Calculated properties

Within DFT-r2SCAN, PtPd5Ca8 (I-4) is found to have an atomic volume of 24 Å^3/atom.

Nb2TiTe4Se2 (R3m) was studied in r2SCAN+rVV10, where its logarithmic volume derivative of the magnetic moment equals 1.12 and its hydrostatic bulk modulus equals 31.7 GPa.

MgPbO3 (R3c) (T = 600 K) was studied in DFT-r2SCAN, where its lattice contribution to the thermal conductivity parallel to a equals 4.5 W m⁻¹ K⁻¹, its phonon thermal conductivity along b equals 4.5 W m⁻¹ K⁻¹ and its lattice thermal conductivity along the c axis equals 5.2 W m⁻¹ K⁻¹.

A native magnesium interstitial in MgMoO4·H2O (P-1) was studied in r2SCAN with HSE06 band edges (remark: further charges may be stable), where its emission linewidth at 300 K for hole capture by the +1 charge state equals 0.73 eV.

PtSr2SbN (P4/mmm) was studied in r2SCAN+rVV10 (remark: metallic, and in good metals electrons carry most of the heat), where its ratio of bulk modulus to shear modulus equals 1.81, its v_l equals 4.22 km s⁻¹, its transverse acoustic velocity equals 2.38 km s⁻¹, its Debye sound velocity v_D equals 2.64 km s⁻¹, its Debye characteristic temperature equals 272 K and its κ_min equals 0.60 W m⁻¹ K⁻¹.

TlHP2O7 (P2_1/c) was studied in DFT-r2SCAN, where its ratio of bulk modulus to shear modulus equals 2.35, its v_l equals 4.44 km s⁻¹, its transverse acoustic velocity equals 2.32 km s⁻¹, its Debye sound velocity v_D equals 2.59 km s⁻¹, its Debye characteristic temperature equals 329 K and its κ_min equals 0.92 W m⁻¹ K⁻¹.

Zn4Pd4Y3 (Immm) was studied in DFT-r2SCAN, where its electron occupation of the 4d subshell per yttrium atom equals 2.1, its centre of gravity of the occupied Y 4d states with respect to the Fermi energy equals -2.49 eV, its electron occupation of the 4d subshell per palladium atom equals 9.4, its centre of gravity of the occupied Pd 4d states with respect to the Fermi energy equals -3.39 eV, its electron occupation of the 3d subshell per zinc atom equals 10 and its centre of gravity of the occupied Zn 3d states with respect to the Fermi energy equals -7.36 eV.

Nb2CoLaO7Br (P4/mmm) (-1.5% equibiaxial strain in (001)) was studied in DFT-PBEsol, where its atomic volume equals 14 Å^3/atom.

InRuCaGe2 (P2_1/m) was studied in DFT-r2SCAN, where its net magnetization equals 0.0 μB/atom.

Cs3Bi2 (C2/c) was studied in r2SCAN+rVV10, where its B_0 equals 12 GPa.

Y6CSe2 (P21/c) was studied in r2SCAN+rVV10, where its energy above hull (E_hull) equals 115 meV atom⁻¹, its cohesive energy equals 5.36 eV per atom and its calculated density equals 5.23 g/cc.

Within DFT-r2SCAN, RhNi3Ti4 (R-3m) is found to have an electric field gradient V_zz at Rh of -3.17 ×10²¹ V/m² and an asymmetry parameter of the electric field gradient at Rh of 0.00.

SnMnK2Te4 (I-42m) was studied in r2SCAN+rVV10, where its magnitude of the Mn quadrupole coupling constant equals 9.17 MHz, its max. NQR freq. (Mn) equals 2.75 MHz, its electric field gradient V_zz at Sn equals -1.15 ×10²¹ V/m², its asymmetry parameter of the electric field gradient at Sn equals 0.00, its electric field gradient V_zz at Te equals 48.8 ×10²¹ V/m² and its asymmetry parameter of the electric field gradient at Te equals 0.35.

Within r2SCAN+rVV10, Sr5As2P6 (C2/m) (T = 300 K) is found to have a κ_ph of 3.1 W m⁻¹ K⁻¹, a κ_L (isotopically pure) of 3.1 W m⁻¹ K⁻¹, a lattice contribution to the thermal conductivity with 100 nm grains of 2.0 W m⁻¹ K⁻¹, a phononic thermal diffusivity of 2.1 mm²/s, a constant-volume heat capacity of 1.45 MJ/(m³ K) and a heat-capacity-weighted phonon–phonon linewidth in per cent of frequency of 1.3.

AgGaSiSe4 (I-4) was studied in PET-MAD-S 1.6 (machine-learned potential), where its softest optical mode frequency at q = 0 (negative if unstable) equals 48.21 1/cm.

Within r2SCAN+SOC, holes in NH4Ge3O4(BO4) (P-1) (remark: The holes are so heavy that they may hop rather than move in bands, which the calculation assumes) is found to have a Seebeck coefficient α for a doping density of 1e+18/cm³ at 300 K of 744 uV/K, a Seebeck coefficient α for a doping density of 1e+19/cm³ at 300 K of 546 uV/K, a Seebeck coefficient α for a doping density of 1e+20/cm³ at 300 K of 346 uV/K and a Seebeck coefficient α for a doping density of 1e+21/cm³ at 300 K of 140 uV/K.

SnCo2Dy6 (Immm) was studied in r2SCAN+rVV10, where its elongation of the Wulff shape equals 1.06, its flatness of the minimum-surface-energy crystal shape equals 1.066, its dominant facet family's share of the equilibrium crystal shape (ECS) area equals 15 %, its area-weighted mean surface energy from the Wulff construction equals 1.33 J/m^2 and its equilibrium morphology sphericity equals 0.97.

The nitrogen–yttrium complex (N_O–Y_Ge) in α-quartz GeO2 (P3_121) was studied in DFT-HSE06 (remark: N_O–Y_Ge can rearrange into a lower defect; the host may rearrange around N_O–Y_Ge(+2)), where its total magnetic moment in charge state +2 equals 0 Bohr magnetons.

Within DFT-HSE06, the (110) surface of Cu(NH3)2Br (C2/c) (ending in 2 H over Br, from the bulk band edges) is found to have a surface ionisation energy of 5.4 eV.

Within r2SCAN+rVV10, a Ga (010)/N-terminated ε-TaN-structured TaN (11−21) stack is found to have an interfacial work of separation of 1.92 J/m^2, a min(W_sep, 2γ_metal) of 1.92 J/m^2, a θ_c of 63 ° and an equilibrium interfacial distance d_0 of 1.33 Å.

Measurements on unstrained La2O3 (P-3m1) find a highest zone-centre phonon of 408 cm⁻¹ (single crystal, Raman spectroscopy). Within DFT-r2SCAN, A-La2O3 (uniaxial strain ε = -3% along [11-20]) (remark: without LO-TO splitting) is found to have a maximum zone-center phonon frequency (no LO-TO splitting) of 445 1/cm.

Hydrogen at an interstitial site in CuAu-ordered GaInP2 was studied in DD-RSH-CAM, where its (1+/1-) charge transition level above the VBM equals 1.29 eV and its (1+/1-) charge transition level below the CBM equals 0.53 eV.

Within r2SCAN+rVV10 shifted to the HSE06 gap, C14H18O3 (P1) is found to have a refractive index in the long-wavelength limit of 1.68, an electronic dielectric constant of 2.82, a n(589 nm) of 1.71, a zero-frequency electronic birefringence Δn(0) of 0.106, a birefringence Δn at 589 nm of 0.120 and a reciprocal dispersive power of 35.

Within r2SCAN+rVV10 with HSE06 band edges, thulium replacing calcium in Al2CaTe4 (P4/nbm) (at the allowed chemical potentials that minimize its formation energy) (remark: further charges may be stable) is found to have a midgap formation energy of 0.52 eV.